[DFT (r2SCAN)] orthorhombic Ba2NbMoN5 (Cmc21): gap slope with pressure = 3.3 meV/GPa, calculated gap slope with log volume = -0.29 eV, calculated least direct gap slope with log volume = -0.73 eV, hydrostatic bulk modulus = 88.0 GPa
[r²SCAN+rVV10] triclinic Nb(AsF6)F4 (P-1): gap slope with pressure = 41.9 meV/GPa, calculated gap slope with log volume = -0.59 eV, calculated least direct gap slope with log volume = -0.54 eV, hydrostatic bulk modulus = 14.0 GPa
[r²SCAN+rVV10] rhombohedral Cr2Te2Se (R-3m): gap slope with pressure = -144 meV/GPa, calculated gap slope with log volume = 4.61 eV, calculated least direct gap slope with log volume = 2.63 eV, log moment slope with log volume = 0.21, hydrostatic bulk modulus = 32.0 GPa
[r²SCAN+U] hexagonal elpasolite Cs2NaCrF6: gap slope with pressure = 47.7 meV/GPa, calculated gap slope with log volume = -1.88 eV, calculated least direct gap slope with log volume = -1.91 eV, log moment slope with log volume = 0.02, hydrostatic bulk modulus = 39.5 GPa
[DFT (r2SCAN)] monoclinic hexatitanic acid (C2/m): gap slope with pressure = 10.1 meV/GPa, calculated gap slope with log volume = -0.79 eV, hydrostatic bulk modulus = 78.8 GPa
[DFT (r2SCAN)] cubic TiRuAl2 (F-43m): gap slope with pressure = 10.7 meV/GPa, calculated gap slope with log volume = -1.86 eV, calculated least direct gap slope with log volume = -1.86 eV, hydrostatic bulk modulus = 174 GPa
[DFT (r2SCAN)] orthorhombic silver metagermanate (Cmc21): gap slope with pressure = -13.9 meV/GPa, calculated gap slope with log volume = 1.05 eV, calculated least direct gap slope with log volume = 1.37 eV, hydrostatic bulk modulus = 75.3 GPa
[r²SCAN+rVV10] monoclinic C4H4BrKN2O3 (P21/c): gap slope with pressure = 13.6 meV/GPa, calculated gap slope with log volume = -0.26 eV, calculated least direct gap slope with log volume = -0.26 eV, hydrostatic bulk modulus = 19.1 GPa
[r²SCAN+U] low-temperature trivanadium pentoxide: gap slope with pressure = -10.8 meV/GPa, calculated gap slope with log volume = 2.28 eV, calculated least direct gap slope with log volume = 2.52 eV, log moment slope with log volume = 0.20, hydrostatic bulk modulus = 210 GPa; vs experimental value: bulk modulus = 269 GPa (single crystal, isothermal, linear PV fit, diamond anvil cell XRD)
[DFT (r2SCAN)] CaV2O6 (C2/m): gap slope with pressure = -10.2 meV/GPa, calculated gap slope with log volume = 0.20 eV, calculated least direct gap slope with log volume = 0.85 eV, hydrostatic bulk modulus = 19.2 GPa; vs experimental value: bulk modulus = 49.1 GPa (powder, high-pressure synchrotron X-ray diffraction)
[DFT (r2SCAN)] monoclinic silver titanyl phosphate (C2/c): gap slope with pressure = -7.7 meV/GPa, calculated gap slope with log volume = 0.88 eV, calculated least direct gap slope with log volume = 1.58 eV, hydrostatic bulk modulus = 115 GPa
[DFT (r2SCAN)] cubic K2CeTeO6 (Fm-3m): gap slope with pressure = 43.5 meV/GPa, calculated gap slope with log volume = -6.04 eV, calculated least direct gap slope with log volume = -6.04 eV, hydrostatic bulk modulus = 139 GPa
[DFT (r2SCAN)] orthorhombic La2MoTe3O12 (Pnma): gap slope with pressure = -7.2 meV/GPa, calculated gap slope with log volume = 0.37 eV, calculated least direct gap slope with log volume = 0.18 eV, hydrostatic bulk modulus = 51.6 GPa
[DFT (r2SCAN)] orthorhombic bismuth metasilicate (Pnma): gap slope with pressure = -67.5 meV/GPa, calculated gap slope with log volume = 2.59 eV, calculated least direct gap slope with log volume = 4.61 eV, hydrostatic bulk modulus = 38.3 GPa; vs experimental value: Bi2SiO5 (monoclinic ferroelectric, Cc): bulk modulus = 69 GPa (300 K, high-pressure synchrotron powder XRD)
[r²SCAN+rVV10] triclinic C14H14O2S2 (P-1): gap slope with pressure = -94.7 meV/GPa, calculated gap slope with log volume = 1.09 eV, calculated least direct gap slope with log volume = 0.41 eV, hydrostatic bulk modulus = 11.5 GPa
[r²SCAN+U] orthorhombic Fe3O2F2 (Pmma): gap slope with pressure = -6.7 meV/GPa, calculated gap slope with log volume = 0.78 eV, calculated least direct gap slope with log volume = -0.32 eV, log moment slope with log volume = 0.10, hydrostatic bulk modulus = 116 GPa
[r²SCAN+rVV10] monoclinic BiNiIn2S6 (P21/m): gap slope with pressure = -19.8 meV/GPa, calculated gap slope with log volume = 0.75 eV, calculated least direct gap slope with log volume = -0.43 eV, log moment slope with log volume = 0.73, hydrostatic bulk modulus = 37.8 GPa
[DFT (r2SCAN)] rhombohedral Y6RuO12 (R-3): gap slope with pressure = -5.4 meV/GPa, calculated gap slope with log volume = 0.82 eV, calculated least direct gap slope with log volume = 0.71 eV, log moment slope with log volume = -0.02, hydrostatic bulk modulus = 153 GPa
[r²SCAN+rVV10] triclinic C10H10N2NaO4ReS2 (P-1): gap slope with pressure = -30.6 meV/GPa, calculated gap slope with log volume = 0.52 eV, calculated least direct gap slope with log volume = 0.55 eV, hydrostatic bulk modulus = 17.1 GPa
[r²SCAN+rVV10] SrMg2As2 (P-3m1): gap slope with pressure = -16.7 meV/GPa, calculated gap slope with log volume = 0.89 eV, calculated least direct gap slope with log volume = -5.08 eV, hydrostatic bulk modulus = 53.5 GPa
[r²SCAN+rVV10] xilingolite (Pb3Bi2S6): gap slope with pressure = -70.6 meV/GPa, calculated gap slope with log volume = 3.57 eV, calculated least direct gap slope with log volume = 3.57 eV, hydrostatic bulk modulus = 50.6 GPa
[DFT (r2SCAN)] tetragonal LaAuO (P4/nmm): gap slope with pressure = -28.6 meV/GPa, calculated gap slope with log volume = 2.27 eV, calculated least direct gap slope with log volume = 1.08 eV, hydrostatic bulk modulus = 79.4 GPa
[r²SCAN+U] tetragonal CaZn2MnF8 (I-4): gap slope with pressure = -2.5 meV/GPa, calculated gap slope with log volume = 0.21 eV, calculated least direct gap slope with log volume = 0.55 eV, log moment slope with log volume = 0.00, hydrostatic bulk modulus = 84.8 GPa
[DFT (r2SCAN)] monoclinic CaAl2GeO6 (C2/c): gap slope with pressure = 37.0 meV/GPa, calculated gap slope with log volume = -4.29 eV, calculated least direct gap slope with log volume = -4.27 eV, hydrostatic bulk modulus = 116 GPa